Reported measurements

Q: What unit cell volume has been measured for In2Ga2ZnO7 ((2,1)-type, P63/mmc, Z = 2)?
A: 279.4 Å³.

Q: What unit cell volume has been measured for TmRhSn (P-62m, Z = 3, single crystal, single-crystal X-ray diffraction)?
A: 181.5 Å³.